First-principles data

| Compound | Space group | Case | Method | Remark | Result | experiment |
|---|---|---|---|---|---|---|
| Bi₂BaO₄ | #12 | - | DFT-r2SCAN | without LO-TO splitting | highest optical phonon frequency at Γ 523 1/cm | - |
| ThSe₂ | #62 | holes | r2SCAN with spin–orbit coupling | The undoped crystal's own electrons and holes change the coefficient by 10 μV/K or more up to 10¹⁸ per cm³ at 900 K, and the second set's often at heavier doping and lower temperature too. Those values hang on the gap, and on giving electrons and holes the same relaxation time. r2SCAN usually makes a gap too narrow. HSE06 gives these bands a gap of 1.03 eV | max. power factor/τ (T = 300 K) 9.2 ×10¹⁰ W/(m K² s); max. power factor/τ (T = 600 K) 27 ×10¹⁰ W/(m K² s); max. power factor/τ (T = 900 K) 45 ×10¹⁰ W/(m K² s) | - |
| LaScSi | I4/mmm | - | DFT-r2SCAN | - | EFG Vzz (La) 1.36 ×10²¹ V/m²; lanthanum electric field gradient (EFG) asymmetry parameter 0.00; magnitude of the La quadrupole coupling constant 6.78 MHz; highest zero-field quadrupole resonance frequency of the La nuclei 1.45 MHz; EFG Vzz (Sc) 1.94 ×10²¹ V/m²; scandium electric field gradient (EFG) asymmetry parameter 0.31 | - |
| ZrTlKF₆ | #163 | - | DFT-r2SCAN | - | EFG Vzz (Zr) 4.13 ×10²¹ V/m²; zirconium electric field gradient (EFG) asymmetry parameter 0.00; magnitude of the Zr quadrupole coupling constant 17.6 MHz; highest zero-field quadrupole resonance frequency of the Zr nuclei 5.27 MHz; EFG Vzz (F) 2.39 ×10²¹ V/m²; fluorine electric field gradient (EFG) asymmetry parameter 0.31 | - |
| O₀.₆₆₆₇Zr₀.₃₃₃₃ glass | - | H_O defect, mean of the individual site values, EF at the valence band top, Δμ = 0 relative to the H₂ and O₂ molecules | DFT-r2SCAN | the same calculation in HSE06 failed its lab check; a learned potential made the glass | E_form for charge state +1 1.63 eV; E_form for charge state 0 5.37 eV; E_form for charge state -1 9.18 eV | - |
| Ca3MgAl8 | P-4m2 | - | DFT-r2SCAN | - | shear modulus of elasticity 39 GPa; Young's modulus 96 GPa | - |
| HgAg₂SiS₄ | #31 | Hg_Ag defect | r2SCAN with HSE06 band edges | - | ε(+1/0) − Ev 1.64 eV; Ec − ε(+1/0) 0.02 eV; ε(0/−1) − Ev 1.65 eV; Ec − ε(0/−1) 0.01 eV | - |
| CuFe2H2As2O10 | P-1 | - | DFT-HSE06 | - | calculated Eg 3.34 eV | - |
| Al₄SrSb₂O₁₂ | #87 | - | DFT-r2SCAN | - | energy above the hull (EAH) 1 meV/atom; cohesive energy 5.64 eV per atom; density ρ 4.98 g/cc; E_form (SOC) -2.722 eV per atom | - |
| ZnMnS₂ | #156 | spins antiparallel between neighbouring (10-10) planes | DFT-HSE06 | - | calculated Eg 3.05 eV | - |
| zinc-blende AlAs | - | interstitial Mo diffusion, q=0 | DFT-r2SCAN | At the highest saddle the closed shell isn't the lowest electronic state; If the spin changes on the way, to 4 unpaired electrons, the barrier in r2SCAN could be as low as 2.25 eV; If the spin changes on the way, to 4 unpaired electrons, the barrier in HSE06 could be as low as 2.22 eV; If the spin changes on the way, to 2 unpaired electrons, the barrier in r2SCAN in the smaller cell could be as low as 2.72 eV | E_mig for 3D diffusion 3.23 eV | - |
| GaScB | #164 | - | DFT-r2SCAN | - | formation energy per atom -0.55 eV per atom | - |
| Cu₃Mg₂Si | #166 | - | DFT-r2SCAN | - | shear modulus of elasticity 73.4 GPa; Young's modulus 181 GPa; Poisson's ratio ν 0.23; density ρ 5.30 g/cc; hydrostatic bulk modulus 111 GPa; universal anisotropy 0.15 | - |
| YK₂O₂ | #164 | - | phonons alone in r2SCAN, at 300 K | - | r2SCAN electron mean free path at 300 K 133.8 nm | - |
| ZnAuLaSr | #99 | - | DFT-r2SCAN | - | cell volume per atom 27.8 Å³ per atom | - |
| TiBa₂S₄ | #62 | electron trapped by its own lattice distortion | r2SCAN+rVV10 | - | energy gain upon self-trapping 0.07 eV; level position below the CBM 0.49 eV; lattice distortion energy 0.42 eV | - |
| PaPb₂Tl₃S₆ | #12 | - | r2SCAN+rVV10 | - | mean Bader basin volume V_Bader of Tl 30.4 Å^3; mean Bader basin volume V_Bader of Pb 24.6 Å^3; mean Bader basin volume V_Bader of Pa 18.9 Å^3; mean Bader basin volume V_Bader of S 28.4 Å^3 | - |
| Pb₀.₄₈Te₀.₅₂O₁.₅₂ glass | - | - | r2SCAN+rVV10 | a learned potential made the glass | density ρ 6.675 g/cc; Young's modulus 26.568 GPa; mean cation coordination number 4.466; bond length averaged over all bonds 2.248 angstrom; formation energy E_f -1.202 eV per atom | - |
| ordered Hf₀.₅Ti₁.₅Pt₃ | #38 | - | DFT-r2SCAN | - | D(E) averaged from about 0.4 eV below to about 0.4 eV above EF 0.590 states/eV per atom; excess enthalpy over a mechanical mixture of I4/mmm Hf₂Pt₃ and I4/mmm Ti₂Pt₃ 7.951 meV/atom | - |
| BaPtCdGa2 | I-4m2 | - | r2SCAN+rVV10 | - | D(E) averaged from about 0.2 eV below to about 0.2 eV above EF 0.619 states/eV per atom | - |
| Al₅P₂AsBi₂ | #5 | - | DFT-r2SCAN | - | formation energy per atom -0.37 eV per atom | - |
| Mo3TiC2Ge2 | P3m1 | on the lattice of Nb3TiC2Ge2 | vdW-DF2 | doubtful | D(E) averaged from about 0.2 eV below to about 0.2 eV above EF 0.545 states/eV per atom | - |
| α-Mg3Bi2 | P-3m1 | - | BEEF-vdW | - | polycrystalline shear modulus G 14.7 GPa; E_iso 38.6 GPa; aggregate Poisson's ratio 0.310; elastic constant C11 58.9 GPa; elastic constant C12 27.3 GPa; elastic constant C13 17.3 GPa | shear modulus = 13.4 GPa (resonant ultrasound spectroscopy), Young's modulus = 36 GPa (by resonant ultrasound spectroscopy) |
| Bi₂SnCa₄ | #12 | - | DFT-HSE06 | - | calculated band gap with SOC 0.07 eV | - |